Calculated properties

- tetragonal Ca3Mg4 (I4/mmm): r²SCAN elastic constant (C11) 42.1 GPa, elastic constant (C12) 15.7 GPa, elastic constant (C13) 22.9 GPa, elastic constant (C33) 39.9 GPa, elastic constant (C44) 28.0 GPa, elastic constant (C66) 26.6 GPa
- tetragonal BaRh2GeAs (I4mm): r²SCAN absorption of a small sphere in water (400 to 700 nm) 19 μm²/μm³, absorption of a small sphere in water (700 to 1350 nm) 6.9 μm²/μm³
- trigonal Gd2RuO6 (P-3): r²SCAN calculated band gap 0.00 eV
- tetragonal BaMg2ZnGe (I4mm): r²SCAN field gradient Vzz (Ba) 8.25 ×10²¹ V/m², field gradient's asymmetry (Ba) 0.00, quadrupole coupling size (Ba) 47.1 MHz, highest NQR line (Ba) 23.5 MHz, field gradient Vzz (Mg) 0.90 ×10²¹ V/m², field gradient's asymmetry (Mg) 0.32
- hexagonal La7Pt3 (P6_3mc): r²SCAN states at the Fermi level 0.99 per eV per atom
- monoclinic InBiS3 (C2/m): optB88-vdW calculated band gap 1.26 eV [observed: InBiS3 (Pnma): band gap = 1.3 eV (film, 500 nm, optical absorption)]
- tetragonal ScTiNi6 (P4/mmm): LDA calculated band gap 0.00 eV
- monoclinic Ca4NiPt3Ga2 (Cm): r²SCAN mean distance from Ni to its 10 nearest neighbours 2.864 Å, mean distance from Pt to its 10 nearest neighbours 2.898 Å
- monoclinic La3ScS6 (P2_1/m): r2SCAN+rVV10 mean electron effective mass 0.83 electron masses
- Li(111) grown on YPd3(111), fit 2: r2SCAN+rVV10 work of separation 2.04 J/m², shortest distance across 2.46 Å, contact potential -1.22 eV
- monoclinic CaPmCuSe3 (P2_1/m): r2SCAN+rVV10 volume 24.6 Å³ per atom
- rhombohedral barium nickel vanadate (BaNi2V2O8) (R-3): r2SCAN+U vibrational free energy (50 K) 69 meV/atom, vibrational free energy (100 K) 68 meV/atom, vibrational free energy (200 K) 58 meV/atom, vibrational free energy (298 K) 41 meV/atom, vibrational free energy (600 K) -47 meV/atom, vibrational free energy (1000 K) -219 meV/atom
- SrPb5Te6 (C2/m): HSE06 calculated band gap 1.55 eV
- orthorhombic Mg5In4Sn2 (Pbam): r²SCAN mean Bader charge (Mg) 1.46 e, mean Bader charge (In) -1.09 e, mean Bader charge (Sn) -1.47 e
- tetragonal CsMoO3F(111) (P-42_1m): PBEsol surface energy 0.32 J/m²
- hexagonal V3AsTe3 (P6_3/m): r2SCAN shifted to the HSE06 gap refractive index at long wavelengths 6.01, electronic permittivity 36.1, refractive index at 589 nm 3.17, birefringence at long wavelengths 0.956, birefringence at 589 nm 0.595, onset of direct absorption at 1 per μm 0.27 eV
- monoclinic K3U2VTe6 (C2/m): r2SCAN+rVV10 sizes of spin moments (with spin-orbit coupling, U) 2.38 μB, sizes of spin moments (with spin-orbit coupling, V) 2.64 μB, net spin moment (with spin-orbit coupling) 7.78 μB per formula unit
- tetragonal CuIn2PS2 (I-4m2): r²SCAN vibrational free energy (50 K) 35 meV/atom, vibrational free energy (100 K) 31 meV/atom, vibrational free energy (200 K) 11 meV/atom, vibrational free energy (298 K) -18 meV/atom, vibrational free energy (600 K) -151 meV/atom, vibrational free energy (1000 K) -385 meV/atom
- trigonal YBiIrO6 (P-31c): r²SCAN elastic constant (C11) 231 GPa, elastic constant (C12) 113 GPa, elastic constant (C13) 88.4 GPa, elastic constant (C33) 114 GPa, elastic constant (C44) 70.6 GPa, elastic constant (C15) 8.4 GPa
- monoclinic Sr12Si3GeO4 (Pm): GLLB-SC calculated smallest direct gap 1.268 eV
- Y2ZnSnO6 (C2/m), at 7.5 GPa: LDA volume 11.3 Å³ per atom
- interface between Al0.6Sc0.4O1.29N0.14 and GaN: r2SCAN with hybrid band edges (remark: a learned potential made the glass) hole barrier 0.646 eV
- monoclinic CsZn4(BO3)3 (P2/c): r²SCAN nearest neighbours (B–O) 1.34 Å, nearest neighbours (Zn–O) 1.91 Å, nearest neighbours (Cs–O) 3.12 Å
- NbOCl3 (P-421m): r2SCAN+rVV10 and r2SCAN mean longitudinal polar phonon 57 meV